First-principles data

## Au4Tl3 [R-3m, No. 166]
PBEsol, quasi-harmonic to first order, at constant pressure results
constant-pressure heat capacity at 300 K calculated with PBEsol: 180.6 J/(mol K)

## rock salt SrS [Fm-3m, No. 225]
PBEsol, quasi-harmonic to first order, at constant pressure results
constant-pressure heat capacity at 300 K calculated with PBEsol: 48.2 J/(mol K)
measured: heat capacity 48.7 J/(mol K) (298.15 K, evaluated compilation)